Computed values

1. Ge3 Nb4 Ti1 [I4/mcm, tetragonal]: r2SCAN (remark: metallic, and in good metals electrons carry most of the heat) bulk over shear modulus 1.96, longitudinal sound speed 6.17 km/s, transverse sound speed 3.40 km/s, mean sound speed 3.78 km/s, Debye temperature 443 K, minimum lattice thermal conductivity 1.1 W/(m K)
2. Ge6 Ir7 Mn4 [Im-3m, cubic]: r2SCAN (remark: metallic, and in good metals electrons carry most of the heat) bulk over shear modulus 2.25, longitudinal sound speed 4.91 km/s, transverse sound speed 2.59 km/s, mean sound speed 2.90 km/s, Debye temperature 348 K, minimum lattice thermal conductivity 0.91 W/(m K)
3. Pt1 Sc2 Si2 [C2/m, monoclinic]: r2SCAN (remark: metallic, and in good metals electrons carry most of the heat) bulk over shear modulus 2.07, longitudinal sound speed 5.70 km/s, transverse sound speed 3.09 km/s, mean sound speed 3.45 km/s, Debye temperature 397 K, minimum lattice thermal conductivity 0.99 W/(m K)
4. In3 La3 Ru2 [C2/m, monoclinic]: r2SCAN (remark: metallic, and in good metals electrons carry most of the heat) bulk over shear modulus 2.18, longitudinal sound speed 3.75 km/s, transverse sound speed 2.00 km/s, mean sound speed 2.23 km/s, Debye temperature 225 K, minimum lattice thermal conductivity 0.49 W/(m K)
5. Se2 V1 [R3m, rhombohedral]: r2SCAN+rVV10 bulk over shear modulus 1.70, longitudinal sound speed 3.70 km/s, transverse sound speed 2.12 km/s, mean sound speed 2.36 km/s, Debye temperature 256 K, minimum lattice thermal conductivity 0.59 W/(m K); vs experiment: Se2 V1 (1T, charge density wave state, P-3m1): Debye temperature = 213 K (calorimetric, relaxation calorimetry)
6. As1 Ge1 Se2 Y4 [P2/m, monoclinic]: r2SCAN (remark: metallic, and in good metals electrons carry most of the heat) bulk over shear modulus 1.47, longitudinal sound speed 5.13 km/s, transverse sound speed 3.06 km/s, mean sound speed 3.39 km/s, Debye temperature 346 K, minimum lattice thermal conductivity 0.74 W/(m K)
7. monazite-type CaSO4 [P21/c]: r2SCAN bulk over shear modulus 2.03, longitudinal sound speed 6.31 km/s, transverse sound speed 3.44 km/s, mean sound speed 3.84 km/s, Debye temperature 501 K, minimum lattice thermal conductivity 1.4 W/(m K); vs experiment: CaSO4 (anhydrite, Cmcm): longitudinal speed of sound = 5640 m/s, transverse speed of sound = 3.37 km/s
8. Ga1 Nb2 [I4/mcm, tetragonal]: r2SCAN (remark: metallic, and in good metals electrons carry most of the heat) bulk over shear modulus 1.60, longitudinal sound speed 6.29 km/s, transverse sound speed 3.67 km/s, mean sound speed 4.07 km/s, Debye temperature 471 K, minimum lattice thermal conductivity 1.1 W/(m K)